Computed values

TiPdGe in Pnma | r2SCAN | size of the Pd NMR quadrupolar coupling CQ 6.55 MHz | Pd NQR frequency ν_NQR (highest line) 1.92 MHz | Vzz(Ge) 3.34 ×10²¹ V/m² | ηQ(Ge) 0.54 | size of the Ge NMR quadrupolar coupling CQ 15.8 MHz | Ge NQR frequency ν_NQR (highest line) 2.57 MHz
trigonal NaPbLaCl6 in P-31c | r²SCAN+rVV10 | Vzz(Na) 0.026 ×10²¹ V/m² | ηQ(Na) 0.00 | size of the Na NMR quadrupolar coupling CQ 0.064 MHz | Na NQR frequency ν_NQR (highest line) 0.032 MHz | Vzz(Pb) 2.75 ×10²¹ V/m² | ηQ(Pb) 0.00
tetragonal Sr2AlNbO6 in I4/m | MS1 (remark: doubtful) | ΔEf -3.1 eV/atom
tetragonal Rh2CrSi in I4/mmm | r2SCAN | volume-normalized absorption cross section of a small nanosphere in water (400–700 nm) 8.8 μm²/μm³ | volume-normalized absorption cross section of a small nanosphere in water (700–1350 nm) 2.0 μm²/μm³
hexagonal NbReSi in P-62m, Si(2p) photoemission peak, reference: silicon, in space group 227 | r2SCAN | core-electron binding energy (CEBE) measured from the Fermi level 99.23 eV | XPS binding energy shift 0.44 eV | initial-state contribution to the core-level shift 0.56 eV | core-level shift due to final-state effects -0.12 eV
orthorhombic V3Cr2W7 in Immm, +1.2% (100) biaxial strain | PET-OMAD-S (machine-learned potential) | V/N 14 Å3/atom
hexagonal PdPtSi in P-62m | r2SCAN | bulk modulus K 212 GPa
TaON (100) (P21/c) covered by K2PdCl4 (001) (P4/mmm) | r²SCAN+rVV10 | W_sep 0.214 J m-2 | minimum interfacial distance 2.62 Å | interfacial dipole shift -0.969 eV
monoclinic ZnGaAl3 in P21/m | r2SCAN | ωp 9.67 eV | Fermi-surface rms average of vF 12.5 ×10⁵ m/s | figure of merit ρ0λ 6.94 ×10⁻¹⁶ Ω m² | minimum plasma energy ħω_p 8.52 eV | maximum plasma frequency 10.33 eV | ρλ along the most favorable axis 6.14 ×10⁻¹⁶ Ω m²
HfTaCu in I4mm | PET-MAD-S 1.6 (machine-learned potential) | frequency of the lowest Γ-point optical mode (negative values denote imaginary frequencies) 123.2 cm-1
β-MoSi2 in P6222, Si migration by the vacancy mechanism, path: the easiest | r²SCAN on a learned potential's paths | activation energy for migration 0.45 eV
orthorhombic V5Ru6Zn in Immm | r2SCAN | V 3d contribution to N(EF) in states per eV per V atom 1.15 | Ru 4d contribution to N(EF) in states per eV per Ru atom 0.39 | Zn 3d contribution to N(EF) in states per eV per Zn atom 0.010
monoclinic La4AsP2Se in P2/m | r²SCAN+rVV10 | shear modulus μ 45.7 GPa | elastic modulus (E) 115 GPa | Poisson's ratio 0.25 | calculated density 5.69 g/cm3 | modulus of hydrostatic compression 76.9 GPa | universal anisotropy index (5G_V/GR + KV/KR − 6) 0.99
orthorhombic BiCuS3 in Pnma | r2SCAN | effective hole mass parallel to b 0.16 m₀ | c-axis hole mass mh,c 0.18 m₀ | hole effective mass along a 0.50 m₀
orthorhombic Ca8Zn2Al in Immm | r2SCAN | ε2 at 0.5 eV excluding the intraband (Drude) term 56 | ε2 at 0.75 eV excluding the intraband (Drude) term 48 | ε2 at 1 eV excluding the intraband (Drude) term 34 | ε2 at 1.25 eV excluding the intraband (Drude) term 26 | ε2 at 1.5 eV excluding the intraband (Drude) term 18 | ε2 at 2 eV excluding the intraband (Drude) term 7.7
dmitryivanovite (CaAl2O4), nitrogen replacing oxygen, at (0.21, 0.07, 0.04) on a 4e lattice site | r²SCAN with HSE06 band edges | ZPL (e⁻ capture at q = 0) 3.21 eV | dFC (electron capture, initial charge state 0) 1.26 eV | mean phonon energy Eph for capture of an electron by the 0 charge state 69 meV | S (Huang–Rhys, lower bound) for e⁻ capture at q = 0 18.3 | classical electron capture barrier for charge state 0 0.75 eV | luminescence band maximum for radiative capture of an electron by the defect with charge 0 1.95 eV
EuRu2SiP in I4mm | PET-OMat-S (machine-learned potential) | bulk modulus K 105 GPa
orthorhombic BaGa2B2O7 in Cmcm | r2SCAN | lattice thermal conductivity along the most conductive direction at 300 K (r2SCAN) 4.64 W/mK
CdMn2SnCl8 in P2/m | r²SCAN+U+rVV10 shifted to the HSE06 gap | long-wavelength limit of the optical refractive index n∞ 1.97 | electronic contribution to the dielectric constant 3.86 | refractive index at 589 nm 2.03 | double refraction at long wavelengths 0.018 | birefringence value (Δn) at λ = 589 nm 0.016 | constringence 21
rhombohedral La2AgAl6Si4 in R-3m | r2SCAN | L* (CIELAB colour) 75 | color coordinate a* 0.00 | color parameter b* -1 | CIELAB chroma C* 1
MoSi2-type FeAl2 | r2SCAN | calculated density 4.894 g/cm3 | avg. NN distance rNN 2.464 Å | unit-cell edge length a 2.966 Å | unit-cell parameter c 8.472 Å | average of the 14 shortest interatomic distances from the Fe site 2.676 Å [expt.: a = 3.031, c = 8.496 Å (powder XRD)]
calcite-type AlBO3, hole carriers | r²SCAN+SOC | maximum S²σ/τ at 300 K 16 ×10¹⁰ W/(m K² s) | maximum S²σ/τ at 600 K 45 ×10¹⁰ W/(m K² s) | maximum S²σ/τ at 900 K 64 ×10¹⁰ W/(m K² s)
diamond-cubic Ge in Fd-3m, Al on Ge's site next to C on Ge's site | r2SCAN | association energy ((Al_Ge-C_Ge)[-1] formed from Al_Ge[-1] + C_Ge[0], positive means attraction) 0.64 eV
PBr7 in Pnma | r²SCAN+rVV10 | Vzz(P) 1.50 ×10²¹ V/m² | ηQ(P) 0.73